First-principles data

crystal  symmetry  case  theory  remark  result  measured
Ag2SeS3  Cc  -  DFT-r2SCAN  -  volume 23 Å³/atom  -
amorphous As34In9Se57  -  -  r²SCAN+rVV10  a learned potential made the glass  density 4.678 g/cm³; Young's modulus 17.725 GPa; mean coordination 2.697; mean bond length 2.508 Å; formation energy -0.145 eV/atom  -
LaMnCuSi2  I-4m2  -  DFT-r2SCAN  -  quadrupole coupling size (Mn) 17.1 MHz; highest NQR line (Mn) 5.12 MHz; field gradient Vzz (Cu) -0.05 ×10²¹ V/m²; field gradient's asymmetry (Cu) 0.00; quadrupole coupling size (Cu) 0.269 MHz; highest NQR line (Cu) 0.134 MHz  -
LaMgPtAu  R3m  -  DFT-r2SCAN  -  nearest neighbours (Mg–Pt) 2.71 Å; nearest neighbours (Mg–Au) 2.78 Å; nearest neighbours (La–Au) 3.14 Å  -
Eu2SnBr6  R-3m  -  r²SCAN+rVV10  -  states at the Fermi level 0.15 per eV per atom  -
NaLiBrCl  P63mc  -  DFT-HSE06  -  calculated band gap 6.2 eV  -
Sr3Sc2O5Se  P4/mmm  -  DFT-r2SCAN  -  mean longitudinal polar phonon 37 meV  -
CuO  P42/mmc  +0.75% biaxial strain in the (110) plane  optB86b-vdW  -  volume 11 Å³/atom  unstrained CuO (C2/c): volume = 10.11 Å³/atom (diffraction)
MnCu2Zn  Fm-3m  -  DFT-r2SCAN  -  unscreened plasma energy of free electrons 7.80 eV; lowest plasmon 13.73 eV; plasmonic quality −ε1/ε2 at 633 nm 2.2; sunlight absorbed by an opaque piece 27 %; daylight through a 10 nm film 54 %; mean interband ε2 from 800 to 2500 nm 15  -
Sr6Cu(CN2)2N3  P21/c  -  DFT-r2SCAN  -  hole mass (along a) 3.8 m_e; hole mass (along b) 28 m_e  -
Rb2O2  Immm  (001) surface, ending in Rb over 2 O  DFT-r2SCAN  -  surface energy 0.3 J/m2  -
HfTeS4  C2/m  -  r²SCAN+rVV10  -  gap slope with pressure -70.8 meV/GPa; calculated gap slope with log volume 1.84 eV; calculated least direct gap slope with log volume 1.64 eV; hydrostatic bulk modulus 26.1 GPa  -
YCu4Sn  F-43m  -  DFT-r2SCAN  -  energy of formation -0.2 eV/atom  -
K2CeI6  R-3  -  r²SCAN+rVV10  -  field gradient Vzz (K) 0.69 ×10²¹ V/m²; field gradient's asymmetry (K) 0.00; quadrupole coupling size (K) 1.01 MHz; highest NQR line (K) 0.506 MHz; field gradient Vzz (Ce) 2.12 ×10²¹ V/m²; field gradient's asymmetry (Ce) 0.00  -
CsPbPuS3  P2_1/m  -  r²SCAN+rVV10  -  net moment 0.8 μB/atom  -
T′-Nd2CuO4  -  600 K  DFT-r2SCAN  -  cubic forces at classical thermal displacements percent of harmonic 23; four phonon percent of heat carrying phonons scattering 15; tunnelling percent of conductivity 12  -